## Ga4SnSb2Se [No. 121], free holes
r2SCAN+SOC results
remark: The undoped crystal's own electrons and holes change the coefficient by 10 μV/K or more up to 10¹⁹ per cm³ at 600 K and up to 10¹⁹ at 900 K, and the second set's often at heavier doping and lower temperature too. Those values, of which some even have their sign reversed, hang on the gap, and on giving electrons and holes the same relaxation time. r2SCAN usually makes a gap too narrow. HSE06 gives these bands a gap of 0.59 eV
Seebeck coefficient at 900 K and a carrier concentration of 1e+18 cm⁻³: -126 μV/K
Seebeck coefficient at 900 K and a carrier concentration of 1e+19 cm⁻³: 128 μV/K
Seebeck coefficient at 900 K and a carrier concentration of 1e+20 cm⁻³: 228 μV/K
Seebeck coefficient at 900 K and a carrier concentration of 1e+21 cm⁻³: 104 μV/K

## Na2TbYSe4 [No. 10]
r2SCAN+rVV10 shifted to the HSE06 gap results
long-wavelength limit of the optical refractive index n_∞: 2.37
ion-clamped dielectric constant: 5.60
index of refraction at 589 nm: 2.52
double refraction at long wavelengths: 0.127
birefringence Δn at 589 nm: 0.173
threshold energy for direct absorption of 1 per micrometer: 3.56 eV

## Sr2PdZnN [No. 123]
HSE12 results
theoretical band-gap energy: 0.00 eV

## Ba2SrSc2O6 [No. 139]
r2SCAN results
rigidity modulus: 53 GPa
E: 136 GPa

## rutile (titania), nearest-neighbor Ga_Ti–Ga_Ti pair
HSE06 results
remark: sensitive to the host's soft mode; Ga_Ti–Ga_Ti can rearrange into a lower defect
net spin moment at charge 0: 0 μB
net spin moment at charge -2: 0 μB

## Ni2Ir [P-6m2]
r2SCAN results
total magnetic moment per atom: 0.78 μB/atom

## GaAl3Sb3As [Pmm2], +1.5% biaxial strain in the (100) plane
PBE0-1/3 results
volume: 27.9 Å3/atom

## lutetia (Lu2O3) [No. 164], external pressure of 8 GPa
r2SCAN results
min. optical phonon freq. at Γ (imag. as negative): 109.8 cm⁻¹
mean electronic dielectric constant ε_∞: 4.276
orientationally averaged refractive index in the long-wavelength limit: 2.068
double refraction (n_e − n_o): -0.040
lab value: Lu2O3 (Ia-3) at ambient pressure: electronic permittivity 4, refractive index 1.9349 (at 589 nm)

## MnPt2Ni3 [No. 47], external pressure of 4 GPa
MS2 results
total magnetic moment per atom: 1.17 μB/atom

## ordered WMnFeGa0.5Al0.5 [No. 115]
r2SCAN results
wavelength of the reflectance dip: 460 nm
reflectance at the dip minimum: 50 %

## Au3In2Sb [Cmcm]
r2SCAN results
Au 5d partial density of states at the Fermi level per eV per Au atom: 0.080
In 5s partial density of states at the Fermi level per eV per In atom: 0.11
In 5p partial density of states at the Fermi level per eV per In atom: 0.35
Sb 5s partial density of states at the Fermi level per eV per Sb atom: 0.070
Sb 5p partial density of states at the Fermi level per eV per Sb atom: 0.40

## Ag3SeO3F3 [No. 146]
r2SCAN+SOC results
remark: The undoped crystal's own electrons and holes change the coefficient by 10 μV/K or more up to 10²¹ per cm³ at 300 K, up to 10²¹ at 600 K and up to 10²¹ at 900 K, and the second set's often at heavier doping and lower temperature too. Those values, of which some even have their sign reversed, hang on the overlap, and on giving electrons and holes the same relaxation time. r2SCAN can close a real gap. HSE06 gives these bands a gap of 0.95 eV; The holes are so heavy that they may hop rather than move in bands, which the calculation assumes
intrinsic Seebeck coefficient at room temperature: -32 μV/K
intrinsic Seebeck coefficient at 600 K: -57 μV/K
intrinsic Seebeck coefficient at 900 K: -72 μV/K

## CrSiSe3 [No. 148]
r2SCAN+rVV10 results
largest sphere-integrated spin magnetisation: 2.92 μB

## CuPt-ordered Ga0.5Al0.5As, point defect H_i
r2SCAN with HSE06 band edges results
transition level ε(1+/1-) measured from the VBM: 0.82 eV
transition level ε(1+/1-) measured down from the CBM: 0.90 eV

## CuI (110) [F-43m] covered by RuAl (110) [Pm-3m]
r2SCAN+rVV10 with HSE06 band edges results
remark: this method failed a lab check: a barrier's change between two metals on one substrate
Φ_Bn: 1.24 eV
Φ_Bp: 1.32 eV

## Ca9Y3Co4O24 [P1]
r2SCAN+U results
Co–O nearest-neighbor distance: 1.77 Å
Y–O nearest-neighbor distance: 2.25 Å
Ca–O nearest-neighbor distance: 2.30 Å

## Sr2CoZnO2Se2 [No. 156]
LDA results
remark: not the ground state
total magnetic moment per atom: 0.36 μB/atom

## ZrO2 (100) [Pca21]/WSi2 (001) [I4/mmm] interface
r2SCAN+rVV10 results
remark: carriers leaked into the film; this method missed its lab check
out-of-plane electronic dielectric constant of the film: 4.90

## CaCu5-type EuCu5
r2SCAN results
rigidity modulus: 41.3 GPa
E: 109 GPa
Poisson's ratio: 0.32
density: 8.58 g/cc
bulk modulus of elasticity: 102 GPa
universal elastic anisotropy index: 0.06

## Ir4PdAuZn6 [No. 139], uniaxially strained by +2% along [001], zero transverse strain
PET-MAD-S 1.6 (machine-learned potential) results
strain energy E_s: 3.920 meV/atom
σ (uniaxial, tension positive): 4.354 GPa

## GdMoO4F [No. 14], absolute temperature 300 K
r2SCAN results
third-order force as a percentage of the second-order force for classical thermal displacements: 14
percent of heat-carrying phonon scattering due to four-phonon processes: 21
percentage contribution of tunneling to thermal conductivity: 17

## ordered Ga0.25Al0.75N [No. 121]
HSE06 results
theoretical E_g (direct): 4.62 eV
theoretical E_g (with SOC): 4.60 eV
density: 4.04 g/cc
ΔE vs. competing phases: 21 meV/atom
lab value: Ga0.25Al0.75N (alloy, wurtzite, P63mc): band gap 5.25 eV (film, 300 K, deep-UV photoluminescence); Ga0.25Al0.75N (alloy, P63mc): band gap 5.2 eV (film, doped, 295 K, photoluminescence)

## GdLu(PO4)2 [No. 119]
HSE06 results
theoretical band-gap energy: 7.87 eV

## LaNi4Al [No. 65]
r2SCAN results
ratio of absorption cross-section to particle volume for a small sphere suspended in water at wavelengths of 400 to 700 nm: 19 μm²/μm³
ratio of absorption cross-section to particle volume for a small sphere suspended in water at wavelengths of 700 to 1350 nm: 4.2 μm²/μm³

## Zr5Ge3 [No. 193]
r2SCAN results
ratio of absorption cross-section to particle volume for a small sphere suspended in water at wavelengths of 400 to 700 nm: 14 μm²/μm³
ratio of absorption cross-section to particle volume for a small sphere suspended in water at wavelengths of 700 to 1350 nm: 5.0 μm²/μm³

## Cs2In7Sb [No. 115]
Eliashberg theory (on r2SCAN's linear response, with PBEsol's spin-orbit correction) results
clean-limit coherence length (r2SCAN, with any SOC correction): 279 nm
r2SCAN λ⟨ω²⟩ with spin-orbit correction where applied: 51 meV²
ω_log: 6.7 meV

## ordered In0.5Al0.5P0.5As0.5 [No. 156]
PBEsol+D3(BJ) results
ΔH_f: -0.25 eV per atom

## Ba3Al2As4 [No. 15]
r2SCAN+rVV10 results
ΔH_f: -1.18 eV per atom

## zinc blende beryllium sulphide, biaxially strained by -2% in the (001) plane
LDA (VWN) results
theoretical smallest direct gap: 5.368 eV

## Ba3Sb2P [P-62m]
HSE06+SOC results
intrinsic Seebeck coefficient at room temperature: -622 μV/K
intrinsic Seebeck coefficient at 600 K: -406 μV/K
intrinsic Seebeck coefficient at 900 K: -339 μV/K

## AgSbSCl2 [No. 63]
r2SCAN+rVV10 results
effective hole mass for density of states calculations: 1.6 m0
valence-band effective DOS at room temperature: 4.8e+19 per cm³
energy separation ΔE to the next valence band: 0.33 eV

## BiOSe [No. 139]
r2SCAN results
r2SCAN gap without SOC: 0.64 eV